{"formula": "Y-Ti-Sn compound YTiSn", "sg": "P4/nmm", "xc": "r²SCAN", "elastic constant C44 [GPa]": 43.36, "Drude plasma energy (mean over directions) [eV]": 2.394, "Drude plasma energy (in the basal plane) [eV]": 2.618, "Drude plasma energy (along c) [eV]": 1.866, "resistivity times mean free path, ρλ (mean over directions) [10⁻¹⁶ Ω m²]": 22.86, "resistivity times mean free path, ρλ (in the basal plane) [10⁻¹⁶ Ω m²]": 19.13}
{"formula": "Ti-Mo compound TiMo₃", "sg": "P4/mmm", "xc": "PET-OMat-S (machine-learned potential)", "shear modulus (Hill average) [GPa]": 49.48, "Young's modulus (Hill average) [GPa]": 137.6, "elastic constant C11 [GPa]": 272.8, "elastic constant C12 [GPa]": 202.2, "elastic constant C13 [GPa]": 151.1, "elastic constant C33 [GPa]": 333.4}
{"formula": "RbCaCl3", "sg": "R-3c", "xc": "r2SCAN+rVV10", "formation energy [eV per atom]": -2.64}
{"formula": "Sr-Cu compound SrCu", "sg": "P6/mmm", "xc": "r²SCAN", "formation energy [eV per atom]": -0.04}
{"formula": "chromium protactinium technetium oxide (CrPaTcO₆)", "sg": "P312", "case": "transition: Néel", "xc": "r2SCAN linear response, mean field", "mean-field Néel temperature by linear response [K]": 322}
{"formula": "vanadium molybdenum oxide (VMoO₃)", "sg": "R-3", "xc": "r2SCAN+U", "formation energy [eV per atom]": -2.22}
{"formula": "Ag-Zn compound AgZn", "sg": "R-3m", "xc": "r2SCAN+rVV10", "density of states within about 0.2 eV of the Fermi level [states/eV per atom]": 0.255, "mean Fermi velocity [10⁵ m/s]": 13.19}
{"formula": "potassium silver fluoride (K₂AgF₆)", "sg": "I4/mmm", "xc": "r2SCANh", "calculated band gap [eV]": 1.50}
{"formula": "sodium niobium sulfide (NaNbS₂)", "sg": "P6₃/mmc", "xc": "PBE0@PBE", "calculated smallest direct gap [eV]": 2.637}
{"formula": "W2Nb", "sg": "I4/mmm", "xc": "PET-MAD-S 1.6 (machine-learned potential)", "lowest optical phonon at the zone centre (negative if imaginary) [cm⁻¹]": 137.9}
{"formula": "TlGaGe₂Te₂", "sg": "R3m", "case": "2D form, 2 monolayers", "xc": "PBE+D3(BJ)", "cleavage energy [J/m²]": 0.35}
{"formula": "MgO (magnesium oxide)", "sg": "Fm-3m", "measured": "band gap 7.8 eV", "xc": "HSE06@PBE", "calculated band gap [eV]": 6.52}
{"formula": "ZrSeS₂", "sg": "Pm", "xc": "r2SCAN+rVV10", "density [g/cm³]": 4.46, "energy above competing phases [meV/atom]": 3, "cohesive energy [eV/atom]": 5.09}
{"formula": "iron indium fluoride (Fe₃In₂F₁₅)", "sg": "P4/mmm", "xc": "r2SCAN+U", "density [g/cm³]": 3.59, "energy above competing phases [meV/atom]": 47}
{"formula": "Na₂CN₂ (disodium cyanamide)", "sg": "C2/m", "xc": "r²SCAN", "formation energy [eV per atom]": -0.58}
{"formula": "lutetium nickel silicide (LuNi₄Si)", "sg": "Cmmm", "xc": "r²SCAN", "net magnetic moment [μB per atom]": 0.00}